DFT results

NiSb2(101) [Pnnm] on top of Cu(100) [Fm-3m], fit 4; r2SCAN+rVV10; work of separation: 1.95 J/m²; shortest distance across: 2.42 Å; contact potential: 0.0960 eV
triclinic IrPS3Se (P-1, No. 2), Sb dopant on a Se site (Sb(Se)), on 1 of 6 sublattice sites; rVV10; substitution energy: 0.93 eV
hexagonal VRhGa (P-62m, No. 189); r2SCAN + SOC; orbital moments (spins along c, V): -0.013 μB; orbital moments (spins along a, V): -0.006 μB
cubic WIr3 (Pm-3m, No. 221); HSE06; lowest optical phonon at the zone centre (negative if imaginary): 98.57 cm⁻¹
orthorhombic ordered SrGe0.5Si0.5 (Amm2, No. 38); r2SCAN; interband ε2 (3 eV): 13; interband ε2 (5 eV): 6.1
AgIn(SO4)2 (C2/m); r2SCAN (remark: without LO-TO splitting); highest zone-center phonon frequency: 1273 cm⁻¹
cubic CdAu2Sn (Fm-3m, No. 225); HSE06 (remark: without LO-TO splitting); highest zone-center phonon frequency: 93 cm⁻¹
orthorhombic YAlO3; r2SCAN+rVV10; largest acousto-optic figure of merit for longitudinal sound: 0.12 10⁻¹⁵ s³/kg; largest Brillouin figure n⁷p²/ρv: 14.7 10⁻⁹ m² s/kg; change of the mean refractive index with pressure: 0.20 10⁻³ per GPa; largest stress-optic coefficient: 1.81 per TPa
aluminum hafnium oxynitride glass (Al0.7Hf0.3O0.967N0.455); r2SCAN+rVV10 (remark: a learned potential made the glass); density: 5.67 g/cm³
monoclinic KEuAsO4 (P2_1/m, No. 11); r2SCAN; magnetisation: 0.67 T
BiNiO3 (P-1); r2SCAN+U, with HSE06's ε∞; static dielectric constant: 23.9
tetragonal ordered Mg0.75Cd0.25Te (P-4m2, No. 115), F dopant on a Te site (F(Te)), 2g position, fractional coordinates 0, 0.5, 0.63, growth environment where the defect forms most readily; r2SCAN+rVV10 with HSE06 band edges; formation energy with Fermi level at valence band top (charge +1): 0.21 eV; formation energy with Fermi level at valence band top (charge -1): 3.52 eV
hexagonal CdS; revPBE (remark: the highest of several in any direction); LO phonon at Γ: 272 cm⁻¹ [experiment: zone-centre LO phonon = 306 cm⁻¹ (wurtzite, A1)]
Fe7Ni2 (P-3m1); r2SCAN; largest atomic moment: 3.02 μB; magnetisation: 2.38 T; size of the spin polarisation at Fermi level: 52 %; lead of parallel spins over the best other order: 119 meV per magnetic atom
tetragonal CeIrSi3 (I4mm, No. 107); r2SCAN; interband ε2 (3 eV): 18; interband ε2 (5 eV): 9.4
CuScS2 (P3m1), S vacancy, site 1c at 2/3 1/3 0.14, in the growth that favours it most; r2SCAN with HSE06 band edges (remark: further charges may be stable); formation energy with Fermi level in mid gap: 2.32 eV
trigonal Cs2PdC2 (P-3m1, No. 164); r2SCAN + SOC; undoped Seebeck coefficient (900 K): -49 μV/K
rock-salt ZrN; r2SCAN; superconducting temperature at other mu star (0.10): 17 K; superconducting temperature at other mu star (0.16): 10 K
hexagonal Mg2Ag3Ge (P6_3/mmc, No. 194); r2SCAN; interband ε2 (3 eV): 11; interband ε2 (5 eV): 3.9
rhombohedral SiAsTe3 (R-3, No. 148), neutral Si-site vacancy (V(Si)), under silicon-rich conditions; r2SCAN+rVV10; formation energy: 0.58 eV
Pd6Ag5Te (Immm); r2SCAN; states at Fermi level with spin-orbit coupling: 0.30 per eV per atom
tetragonal BaMn2PAs (I4mm, No. 107), Te dopant on an As site (Te(As)), on 1 of 5 sublattice sites; PBEsol (remark: doubtful: it relaxed to a cell whose proportions differ from the given one's by over 8%); density of states within about 0.4 eV of the Fermi level: 0.717 states/eV per atom; spin polarisation near the Fermi level: -24.38 %; net spin moment of the cell: 15.39 μB; largest spin moment on one atom: 1.637 μB
triclinic C17H13NOS2 (P-1, No. 2); r2SCAN+rVV10; distance to the next valence band: 0.12 eV
orthorhombic Rb2Se3 (Cmc2_1, No. 36); r2SCAN+rVV10; isochoric specific heat at 298 K: 0.298 J/(g K)
(001) tetragonal IrPt surface (I4_1/amd, No. 141), 3.9 Å thick film; LDA; work function: 5.77 eV
rhombohedral PdCrO2 (R-3m, No. 166); LAK; spin moment of Cr: 2.42 μB [experiment: ordered moment = 2.2 μB (delafossite, single crystal, for Cr, 2 K, single-crystal neutron diffraction)]
rhombohedral YCu3Se3 (R-3, No. 148), Ni dopant on a Cu site (Ni(Cu)), on 1 of 12 sublattice sites; r2SCAN; substitution energy: 0.47 eV
TaO2(100) [P4_2/mnm] on top of ZnTiO3(0001) [R-3]; r2SCAN+rVV10 (remark: this method failed a lab check: work of separation); work of separation: 0.808 J/m²
CuI(110) [F-43m] on top of Cu2O(110) [Pn-3m]; r2SCAN+rVV10; shortest distance across: 1.94 Å
orthorhombic K3Y(BO3)2 (Pnnm, No. 58), p-type carriers; HSE06 + SOC; Seebeck coefficient at 900 K (doping 1e+18 per cm³): 741 μV/K; Seebeck coefficient at 900 K (doping 1e+19 per cm³): 543 μV/K; Seebeck coefficient at 900 K (doping 1e+20 per cm³): 346 μV/K; Seebeck coefficient at 900 K (doping 1e+21 per cm³): 155 μV/K
orthorhombic HCl (Cmc2_1, No. 36); r2SCAN+rVV10 shifted to the HSE06 gap; refractive index at long wavelengths: 1.59; electronic permittivity: 2.53; refractive index at 589 nm: 1.61; birefringence at long wavelengths: 0.143; birefringence at 589 nm: 0.151; Abbe number: 54
orthorhombic BiScO4 (Cmmm, No. 65), interstitial O (O(i)); r2SCAN with HSE06 band edges; transition level below conduction band (+2/+1): 1.68 eV; transition level above valence band (+1/0): 0.93 eV; transition level below conduction band (+1/0): 0.82 eV